Calculations on InPb3 (space group Pm-3m) with PET-MAD, harmonic (on a structure that the potential relaxed and DFT didn't) yield a MLIP ratio of the top to the bottom of the first phonon gap (1 if gapless) of 1, a ZPE (MLIP) of 8.7 meV/atom, a vibrational contribution to the entropy at T = 298 K (ML potential) of 256.0 J/(mol K) and a harmonic heat capacity at 298 K by a learned potential of 99.2 J/(mol K).
With DFT (PBEsol), we obtain for BaHgO2 (space group R-3m) a wavenumber of the lowest-lying optical phonon at the Brillouin zone centre (negative if imaginary) of 76.00 cm⁻¹, a direction-averaged CLTE at 300 K of 6.572 ×10⁻⁶ K⁻¹, a CTE perpendicular to c at 300 K of 7.487 ×10⁻⁶ K⁻¹, a linear thermal expansivity along c at 300 K of 4.742 ×10⁻⁶ K⁻¹, a macroscopic Grüneisen parameter at 300 K of 0.607 and a C_p at 300 K of 87.68 J/(mol K).
Calculations on hexagonal TiB2 with PET-OMAD-S (machine-learned potential) yield a direction-averaged CLTE at 300 K of 5.590 ×10⁻⁶ K⁻¹, a macroscopic Grüneisen parameter at 300 K of 1.379, a C_p at 300 K of 44.37 J/(mol K) and a standard entropy at 298.15 K of 27.639 J/(mol K). Experimentally, it has a linear thermal expansion coefficient of 8.1 10⁻⁶/K (AlB2 type), a heat capacity of 10.58 cal/(mol K) (298 K) and a standard entropy of 6.808 cal/(mol K) (298 K).
With PET-OMAD, quasi-harmonic to first order, at constant pressure (on a structure that the potential relaxed and DFT didn't), we obtain for WSbO5F (space group Cc) a MLIP-predicted specific heat at constant pressure at 300 K of 149.6 J/(mol K).
With PBEsol+DMFT at 300 K with a fixed double counting, paramagnetic, we obtain for cattierite (CoS2) (double counting: fixed, kelvin: 300) an E_g (DMFT, paramagnetic) of 0.0 eV, a ratio of the DMFT effective mass to the band mass of 3.6, a DMFT Sommerfeld coefficient per mole of formula units of 22.9 mJ/(mol K²), a largest screened local moment along one axis from paramagnetic DMFT of 0.7 μB and a largest single-axis instantaneous local moment from dynamical mean-field theory of 1.52 μB. Experiment gives it a band gap of 0 eV (a metal, no gap) and a Sommerfeld coefficient of 21.6 mJ/(mol K²) (single crystal).
Calculations on SrFe2O4 (space group Cmc2_1) with a learned potential, harmonic, at constant volume, on a structure that the potential relaxed and DFT didn't yield a harmonic heat capacity at 298 K by a learned potential of 137.2 J/(mol K).
With r2SCAN+D3, harmonic, at constant volume, we obtain for Mg(OH)2 (space group Pmn2_1) a lattice specific heat at 298 K in the harmonic approximation (r2SCAN) of 71.0 J/(mol K). As measured, Mg(OH)2 (P-3m1) has a heat capacity of 77 J/(mol K) (298.15 K, evaluated compilation).
With r2SCAN, harmonic, at constant volume, we obtain for 2H-CuAlO2 (space group P6_3/mmc) a lattice specific heat at 298 K in the harmonic approximation (r2SCAN) of 70.0 J/(mol K).
With r2SCAN, harmonic, we obtain for BaZn7S8 (space group P-4m2) an ω_upper/ω_lower of the lowest phonon gap (r2SCAN, 1 if none) of 1, a zero-point energy (r2SCAN) of 37.5 meV/atom and a r2SCAN vibrational entropy at 298 K of 494 J/(mol K).
Calculations on SrP2N4 (space group Ama2) with PBEsol, harmonic, at constant volume yield an isochoric heat capacity at T = 298 K from harmonic lattice dynamics (DFT-PBEsol) of 107.1 J/(mol K).
Calculations on rock-salt CaTe with DFT (PBEsol) yield a direction-averaged CLTE at 300 K of 15.55 ×10⁻⁶ K⁻¹, a macroscopic Grüneisen parameter at 300 K of 1.475, a C_p at 300 K of 49.22 J/(mol K) and a standard entropy at 298.15 K of 80.78 J/(mol K). When CaTe (Fm-3m) is measured, the standard entropy is 80.8 J/(mol K) (298 K).
With DFT (PBEsol), we obtain for Ag3Rh (space group Pm-3m) a direction-averaged CLTE at 300 K of 13.39 ×10⁻⁶ K⁻¹, a macroscopic Grüneisen parameter at 300 K of 2.316, a C_p at 300 K of 101.04 J/(mol K) and a standard entropy at 298.15 K of 154.16 J/(mol K).
With PET-OMAD-S (machine-learned potential), we obtain for wulfenite (PbMoO4) a direction-averaged CLTE at 300 K of 16.37 ×10⁻⁶ K⁻¹, a macroscopic Grüneisen parameter at 300 K of 1.516, a C_p at 300 K of 121.50 J/(mol K) and a standard entropy at 298.15 K of 162.90 J/(mol K). In experiments on it, the linear thermal expansion coefficient is 18.7 10⁻⁶/K (powder, 298 to 1173 K, high-temperature X-ray diffraction), the Grüneisen parameter is 1.362 (298 K, Hill average from single-crystal elastic constants, ultrasonic pulse), the heat capacity is 119.7 J/(mol K) (298.15 K, evaluated compilation) and the standard entropy is 161.5 J/(mol K) (298.15 K, calorimetry 4.3-320 K).
With PBEsol, harmonic, we obtain for Zr2Ti2SbAs (space group I4mm) a ratio of upper to lower edge frequency of the lowest phonon band gap (PBEsol, 1 if no gap) of 1, a zero-point vibrational energy calculated with PBEsol of 35.2 meV/atom and a harmonic lattice entropy at 298 K from PBEsol phonons of 179.4 J/(mol K).
With PBEsol, quasi-harmonic to first order, at constant pressure, with the electrons' part, if any, we obtain for La6LuGa (space group Fm-3m) a molar heat capacity C_p at 300 K using the PBEsol functional of 207.2 J/(mol K).
With DFT (PBEsol), we obtain for A15 V3Co a wavenumber of the lowest-lying optical phonon at the Brillouin zone centre (negative if imaginary) of 168.9 cm⁻¹, a direction-averaged CLTE at 300 K of 6.917 ×10⁻⁶ K⁻¹, a macroscopic Grüneisen parameter at 300 K of 1.511, a C_p at 300 K of 93.48 J/(mol K) and a standard entropy at 298.15 K of 101.48 J/(mol K).
Calculations on Ga2AlP3 (space group P3m1) with DFT (PBEsol) yield a standard entropy at 298.15 K of 148.08 J/(mol K).
Calculations on RbInSn2Te6 (space group P1) (element: Rb) with a learned potential, harmonic, on a structure that the potential relaxed and DFT didn't yield a MLIP ratio of the top to the bottom of the first phonon gap (1 if gapless) of 1.47, a ZPE (MLIP) of 18.7 meV/atom, a vibrational contribution to the entropy at T = 298 K (ML potential) of 490 J/(mol K) and a centroid of the Rb partial VDOS from a machine-learned force field (MLFF) of 59 cm⁻¹.
Calculations on rhombohedral perovskite LaCuO3 with r2SCAN, harmonic, at constant volume yield a lattice specific heat at 298 K in the harmonic approximation (r2SCAN) of 102.5 J/(mol K).
Calculations on AgTaS3 (space group Cmcm) with r2SCAN, harmonic yield a r2SCAN vibrational entropy at 298 K of 155.0 J/(mol K), a DFT (r2SCAN) frequency of the lowest-lying period-doubling lattice mode (imaginary taken as negative) of 22 cm⁻¹, a highest q = 0 phonon frequency from the analytic part of the r2SCAN dynamical matrix of 388 cm⁻¹, an average phonon frequency ⟨ω⟩ calculated with r2SCAN of 215 cm⁻¹, a zero-point energy (r2SCAN) of 40.0 meV/atom and a wavenumber of the largest imaginary mode at the r²SCAN level (written as negative, 0 if absent) of 0 cm⁻¹.
With DFT (PBEsol), we obtain for Mg3LuSc2 (space group P-3m1) a direction-averaged CLTE at 300 K of 14.11 ×10⁻⁶ K⁻¹, a macroscopic Grüneisen parameter at 300 K of 1.238, a C_p at 300 K of 147.84 J/(mol K) and a standard entropy at 298.15 K of 210.18 J/(mol K).
Calculations on Na2Ni3S4 (space group Fmmm) (element: Na) with r2SCAN, harmonic, at constant volume yield a lattice specific heat at 298 K in the harmonic approximation (r2SCAN) of 202.5 J/(mol K).
Calculations on AlB2-type MgB2 (space group P6/mmm) with r2SCAN, quasi-harmonic to first order, at constant pressure, with the electrons' part, if any yield a constant-pressure heat capacity C_p at 300 K computed with the r2SCAN functional of 49.5 J/(mol K). Measurements on MgB2 (P6/mmm) find a heat capacity of 11.43 cal/(mol K) (293 K).
Calculations on Hf3ZrNi4Sn4 (space group P-43m) with PET-OMAD-S (machine-learned potential) yield a direction-averaged CLTE at 300 K of 8.499 ×10⁻⁶ K⁻¹, a macroscopic Grüneisen parameter at 300 K of 1.503, a C_p at 300 K of 286.3 J/(mol K) and a standard entropy at 298.15 K of 400.0 J/(mol K).